monoclinic CoFeO5V [#15], transition: Néel / r2SCAN+U fit to orders, mean field / mean-field Néel temperature T_N from energy mapping 446 K
IrAsSe [P213] / r2SCAN+rVV10 / mean atomic volume 17.6 Å^3/atom
tetragonal Ba2GdNaTe4 [#139] / r2SCAN+rVV10 / mass density 5.23 g/cc / E_compound − E_competing phases 94 meV/atom / cohesion energy 4.22 eV/atom
orthorhombic Ca3K9Rh4Si4 [#69] / DFT-r2SCAN / calculated bandgap 0.00 eV
tetragonal CoGe2Zn [#136] / DFT-r2SCAN / net magnetic moment μ 0.24 μB/atom
rhombohedral ErIS [#166], temperature: 300, mass of: I, mass: 35.5 / Boltzmann equation in r2SCAN+rVV10, with I's mass set to 35.5 / wave-like tunneling fraction of the lattice thermal conductivity at 300 K from the Boltzmann transport equation in r2SCAN with the mass of one element altered 2 % / relative weight of four-phonon processes in the scattering of heat-conducting phonons at 300 K after changing the mass of one atomic species (r2SCAN Boltzmann transport) 6 % / phonon mean free path at 50% cumulative lattice thermal conductivity at 300 K (BTE, r2SCAN, one element's mass changed) 32.3 nm
NbSe3 [P21/m], wavelength: 633, thickness: 10 / DFT-r2SCAN / colour coordinate b* -2 / chroma C* 9 / solar absorptance of a flat surface 56 % / visible light transmission (VLT) at 10 nm film thickness 56 % / width of the hyperbolic energy window 1.12 eV / 633 nm reflectivity contrast between light polarizations 33 points
cubic BiCa6O2Pb [#225] / DFT-r2SCAN / mass density 5.05 g/cc / E_compound − E_competing phases 67 meV/atom / cohesion energy 4.07 eV/atom / electronic DOS g(EF) 0.32 per eV per atom
orthorhombic Ca2Co2Ge5V [#72] / DFT-r2SCAN / largest local moment 1.66 μB / magnetization 0.00 T / absolute value of the spin polarization at EF 0.0 % / energy of the lowest non-ferromagnetic order relative to the ferromagnetic state -84 meV per magnetic atom
orthorhombic As4MgZn [#22] / DFT-r2SCAN / mass density 4.74 g/cc / E_compound − E_competing phases 56 meV/atom / cohesion energy 2.73 eV/atom
HgAl2Te4 [Cmce] / r2SCAN+rVV10 / mass density 5.40 g/cc / cohesion energy 3.02 eV/atom; vs lab value: HgAl2Te4 (phase not stated): density = 5.81 g/cm³ (structure assignment uncertain)
rock-salt CaSe [Fm-3m] / revPBE+D3(BJ) / mean atomic volume 25.3 Å^3/atom
cubic LaSr3 [#221] / DFT (LDA) / mean atomic volume 43.6 Å^3/atom
Tl2ThCl6 [Fd-3m] / DFT-PBE / calculated direct gap Eg^dir 4.22 eV
rhombohedral BHg3O3 [#148] / r2SCAN with independent particles and HSE06's gap, at 589 nm / double refraction at 589 nm (if that is longer than the direct-gap wavelength) 0.408 / sub-direct-gap refractive index n(589 nm) 2.64
cubic Na3SbSe4, under biaxial strain of +1.5% in the (001) plane / DFT-r2SCAN / mean atomic volume 26.7 Å^3/atom; vs lab value: unstrained Na3SbSe4 (I-43m): volume = 26.38 Å³/atom (diffraction)